Formula, Symmetry, Case, observed, Method, Remark, Result
Cd3S2Se, Pmn21, "Al substituting for Cd (next to 4 S), 1 in 12", -, DFT-HSE06, -, calculated largest energy gap near the Fermi level 1.347 eV; calculated E_LUMO − E_HOMO 0.000 eV
monoclinic ZrTiGe2O8, "Cm, no. 8", "Ti_{Ge}× (5-fold site), 36-atom simulation cell", -, DD-r²SCANH, -, calculated largest energy gap near the Fermi level 5.621 eV; calculated E_LUMO − E_HOMO 5.621 eV
Cd2Zn4SeTe5, P1, -, -, DFT-HSE06, -, calculated largest energy gap near the Fermi level 1.454 eV; calculated E_LUMO − E_HOMO 1.454 eV
orthorhombic ordered Hf0.25Ti0.75O2, "Immm, no. 71", "N_{O} (site 2 of 3), sublattice concentration 1/32", -, DFT-PBEsol, doubtful, calculated largest energy gap near the Fermi level 1.094 eV
orthorhombic MgSeO3, "Pnma, no. 62", -, -, DFT-PBEsol, -, calculated largest energy gap near the Fermi level 3.923 eV; calculated E_LUMO − E_HOMO 3.923 eV
LiCuIn2Se4, I-42m, -, "LiCuIn2Se4 (alloy, I-42d): band gap = 1.5 eV", PBEsol+D3, -, calculated largest energy gap near the Fermi level 0.266 eV; calculated E_LUMO − E_HOMO 0.266 eV
kesterite Cu2ZnGeS4, -, -, "band gap = 2.25 eV (single crystal, spectroscopic ellipsometry at room temperature)", B1WC, -, calculated largest energy gap near the Fermi level 1.824 eV; calculated E_LUMO − E_HOMO 1.824 eV
hexagonal Ba3IrC3N3, "P63/m, no. 176", -, -, DFT-HSE06, -, calculated largest energy gap near the Fermi level 1.131 eV; calculated E_LUMO − E_HOMO 1.131 eV